DFT results

r²SCAN+rVV10 run on CsInThBr6 (P-31c) finished: volume = 40.8 Å³ per atom
r2SCAN run on Mg3Pd2Ga4 (C2/m) finished: volume = 16.9 Å³ per atom
r²SCAN+D3(BJ)-ATM run on Cs2SeF2Br2Cl2 (Fmmm) finished: volume = 29.9 Å³ per atom
r2SCAN run on YZrPd2 (P4/mmm) finished: volume = 20.2 Å³ per atom
HSE03 run on Ti2TaC (P6_3/mmc), at 20 gigapascals finished: volume = 12.9 Å³ per atom
r2SCAN run on ScVN2 (R-3m) finished: volume = 10.1 Å³ per atom
r2SCAN run on MgZnO2 (P4/mmm), superlattice with 3/3 periodicity finished: volume = 9.5 Å³ per atom
r2SCAN run on fluorite-type PbO2, at 4.5 gigapascals finished: volume = 12.3 Å³ per atom [experiment: PbO2 (P42/mnm) at ambient pressure: volume 13.88 Å³/atom (diffraction)]
r²SCAN+rVV10 run on Y2ZrNiCu2Al3 (Amm2) finished: volume = 17.8 Å³ per atom
r2SCAN run on Rh2InSi (Pmmn) finished: volume = 16.4 Å³ per atom
HISS run on Ga4P2BiSb (P-4m2) finished: volume = 24.5 Å³ per atom
r2SCAN run on Cd6SSe5 (P31m) finished: volume = 28.3 Å³ per atom
r2SCAN run on Sc2Au2Zn15 (R-3m) finished: volume = 15.3 Å³ per atom
r2SCAN run on Ta2O5 (C2/m), -2% equibiaxial strain in (100) finished: volume = 17.0 Å³ per atom [experiment: unstrained Ta2O5 (Pmmm): volume 12.73 Å³/atom (diffraction)]
r2SCAN run on Y4MgZn (P4/mmm) finished: volume = 28.1 Å³ per atom
PBEsol run on BaSr2MgAs2O (I4mm) finished: volume = 26.0 Å³ per atom
PBE+D3 run on demicheleite-(I) (BiSI) (Pnma) finished: volume = 29.9 Å³ per atom [experiment: volume 29.62 Å³/atom (diffraction)]
PBEsol run on HfTiPd2W2 (Imm2), +0.75% uniaxial strain along [010] finished: volume = 16.8 Å³ per atom
SCAN+rVV10 run on Mg2PtZn3 (R-3m) finished: volume = 15.3 Å³ per atom
vdW-DF2 run on orthorhombic PtGe, +0.75% equibiaxial strain in (100) finished: volume = 19.3 Å³ per atom [experiment: unstrained PtGe (Pnma): volume 16.14 Å³/atom (diffraction)]
MACE-MPA-0+D3(BJ) (machine-learned potential) run on Ba2ZnSn (Fm-3m) finished: volume = 35.0 Å³ per atom
r2SCAN run on CuB0.875Ga0.125S2 (I-42d), configurationally random alloy finished: volume = 14.6 Å³ per atom
r2SCAN run on Mg2GeS4 (Pnma) finished: volume = 20.6 Å³ per atom
r2SCAN run on ZnAl5 (Cm) finished: volume = 15.8 Å³ per atom